Simulation summary

r2SCAN run on Sc11Ir4 (Fm-3m) finished: reflectivity at 450 nm = 46 %, reflectivity at 550 nm = 46 %, reflectivity at 633 nm = 46 %, reflectivity at 650 nm = 46 %
r2SCAN+U run on Ba3Cr2O8 (C2), neutral O vacancy, site 4c at 0.17 0.45 0.01, O-rich finished: defect formation enthalpy ΔHf = 4.03 eV
r2SCAN run on U2RhIn8 (P4/mmm) finished: largest on-site spin moment (sphere-integrated) = 2.61 μ_B; vs expt.: ordered moment 1.7 μB (single crystal, for U, single-crystal neutron diffraction)
HSE06 run on Bi2S2.688Se0.312 (Pnma), configurationally random alloy finished: theoretical SOC-corrected band gap = 1.44 eV, theoretical minimum direct band gap = 1.97 eV, theoretical band gap bowing parameter = 0.49 eV
r2SCAN+U run on cubic quadruple perovskite PbMn7O12 finished: nearest-neighbour bond length d(Mn–O) = 1.93 Å, nearest-neighbour bond length d(Pb–O) = 2.70 Å
r2SCAN run on Er6MnTe2 (P-62m) finished: calculated density = 9.18 g/cm3, energy above the lowest-energy combination of other phases = -7 meV atom⁻¹, density of states at the Fermi level = 0.53 per eV per atom
r2SCAN run on amorphous Co70Si13B12P5 alloy (remark: a learned potential made the glass; this method failed its lab check) finished: phonon thermal conductivity at 300 K = 0.89 W/(m K)
r2SCAN run on Ag3ZnAl4 (Immm) finished: N(EF) = 0.29 per eV per atom
r2SCAN+rVV10 run on C11H12Cl2 (P-1) finished: pressure derivative of the band gap = -27.7 meV/GPa, theoretical ∂Eg/∂(ln V) = 0.25 eV, theoretical direct-gap volume deformation potential aV = 0.42 eV, bulk modulus B = 9.1 GPa
HSE06 run on a-Y40O60, chlorine substituting for oxygen, site-averaged, EF at the VBM, chemical potentials referenced to molecular Cl2 and O2 (remark: this method failed its lab check; a learned potential made the glass) finished: formation energy in charge state +1 = -0.91 eV
r2SCAN run on La2PtO4 (Cmce), at T = 600 K finished: frequency below which phonons contribute 50% of κL = 66 cm-1, frequency below which phonons contribute 90% of κL = 344 cm-1
mBEEF run on SrCuBi (I41md) finished: electronic density of states near the Fermi level (within about 0.2 eV) = 0.206 states/eV per atom